Table 1. Ionization energy of some elements
Element	IE (eV)
Es	6.37
indium	5.79
osmium	8.44
dysprosium	5.94
francium	4.07
radium	5.28
helium	24.59
lithium	5.39
gadolinium	6.15
krypton	14.00